AM05 gives KLiSe in P4/nmm, no. 129 (biaxially strained by +0.75% in the (110) plane) a calculated smallest direct gap of 2.584 eV.

LDA gives BeCdZnTe3 in P3m1 a calculated smallest direct gap of 1.223 eV.

HSE03 gives half-Heusler LiMgAs a calculated smallest direct gap of 2.336 eV.

HSE06@PBE predicts that ferroelectric sodium nitrite has a calculated smallest direct gap of 4.605 eV. In experiments on it, the optical gap is 3.22 eV (77 K, optical absorption onset).

GW (G₀W₀@PBEsol) gives 3C-SiC in F-43m (+1% biaxial strain in the (110) plane) a calculated smallest direct gap of 5.451 eV. In the lab, unstrained SiC (cubic, F-43m) shows a smallest direct gap of 6.0 eV (300 K).

r²SCAN predicts that ScTaO4 (scandium orthotantalate) in Pc, no. 7 (biaxially strained by -1% in the (010) plane) has a calculated smallest direct gap of 3.649 eV.

PBE0@PBE predicts that a nanosheet of BiSbTe3 (under an in-plane biaxial strain of -1%) has a calculated smallest direct gap of 1.985 eV.

HSE06@PBE predicts that AlAs (aluminium arsenide) (at a pressure of 1 GPa) has a calculated smallest direct gap of 2.891 eV. Measurements on AlAs (zincblende, F-43m) at ambient pressure find a smallest direct gap of 3.0 eV.

GLLB-SC gives brucite MgH2O2 in P-3m1 a calculated smallest direct gap of 8.366 eV.

GW (G₀W₀@PBE) gives Ga3AlN4 in P3m1, no. 156 (+2% uniaxial deformation along [0001], cell otherwise fixed) a calculated smallest direct gap of 3.092 eV. Measurements on Ga3AlN4 (alloy, P63mc) find a band gap of 3.95 eV (film, 106 nm, 300 K, spectroscopic ellipsometry).

GW (G₀W₀@LDA) predicts that AlSb in F-43m (+3% biaxial strain in the (001) plane) has a calculated smallest direct gap of 1.608 eV. In the lab, unstrained AlSb (F-43m) shows a smallest direct gap of 2.22 eV (300 K, optical).

HSE06 gives a slab model of the (110) surface of PbS (lead sulphide) (roughly 8 Å in thickness, outermost Pb sites occupied by Zn) a calculated smallest direct gap of 1.618 eV.

PBE0@PBE predicts that hexagonal Na3Sb in P63/mmc (-2% biaxial strain in the (0001) plane) has a calculated smallest direct gap of 1.676 eV. In the lab, unstrained Na3Sb (α, P63/mmc) shows a band gap of 1.1 eV.

mBJ gives cubic potassium silicofluoride (at a pressure of 6 GPa) a calculated smallest direct gap of 12.12 eV. As measured, K2SiF6 (Fm-3m) at ambient pressure has an optical gap of 9.6 eV (powder, 7.3 K, exciton peak in synchrotron VUV luminescence excitation spectrum).

B3LYP predicts that K2MgPtF6 in I4/mmm, no. 139 (at a pressure of 5 GPa) has a calculated smallest direct gap of 4.152 eV.

vdW-DF predicts that MgHfTiO5 in Amm2, no. 38 (-3.6% uniaxial deformation along [001], cell otherwise fixed) has a calculated smallest direct gap of 3.335 eV.

GW (G₀W₀@PBEsol) gives cubic boron monoarsenide a calculated smallest direct gap of 4.106 eV. Experimentally, it has a smallest direct gap of 4.12 eV (zinc blende, 300 K, spectroscopic ellipsometry).

HSE06 gives MgLi2O2 in P-3m1, no. 164 a calculated smallest direct gap of 6.971 eV.

GW (G₀W₀@LDA) predicts that oldhamite (calcium sulphide) (biaxially strained by +1.6% in the (111) plane) has a calculated smallest direct gap of 4.965 eV. In experiments on unstrained CaS (Fm-3m), the smallest direct gap is 5.3 eV.

GW (G₀W₀@LDA) predicts that wurtzite InP in P63mc (+1.2% uniaxial strain along [0001]) has a calculated smallest direct gap of 1.182 eV. In the lab, InP (P63mc) shows a band gap of 1.42 eV (nanostructure, 300 K, photoluminescence).

HSE06@PBE predicts that MgCdTe2 in R3m has a calculated smallest direct gap of 2.100 eV.

r²SCAN gives vacancy-ordered double perovskite rubidium hexabromostannate(IV) a calculated smallest direct gap of 1.679 eV.

HSE06 predicts that AlBP2 in R3m, no. 160 has a calculated smallest direct gap of 2.355 eV.

HSE06@PBE gives Zn4S3Se in P3m1, no. 156 (biaxially strained by +1% in the (11-20) plane) a calculated smallest direct gap of 2.587 eV.

PBE gives HfSiC2 in R3m, no. 160 (biaxially strained by +1.2% in the (0001) plane) a calculated smallest direct gap of 1.327 eV.

HSE03 predicts that SiSe2 (silicon(IV) selenide) in Ibam, no. 72 (-2.4% uniaxial strain parallel to [001]) has a calculated smallest direct gap of 2.470 eV.

HSE06 gives a nanosheet of SnS2 (tin(IV) sulfide) (180°-twisted bilayer, S-on-S stacking) a calculated smallest direct gap of 2.561 eV.

WC gives a sheet of AlI3 (+1% biaxial strain in its plane) a calculated smallest direct gap of 2.529 eV.

GW (G₀W₀@PBE) gives HfO2 in P42/nmc (+2% biaxial strain in the (001) plane) a calculated smallest direct gap of 5.800 eV. Measurements on unstrained HfO2 (phase not stated) find a smallest direct gap of 5.9 eV.

HSE06@PBE predicts that NaYO2 (sodium yttrium oxide) in I41/amd, no. 141 has a calculated smallest direct gap of 5.803 eV.

GLLB-SC gives SnGeO4 in I-4m2, no. 119 a calculated smallest direct gap of 3.849 eV.

HSE06@PBE gives InAlO3 in R3c, no. 161 (biaxially strained by +1.5% in the (0001) plane) a calculated smallest direct gap of 3.860 eV.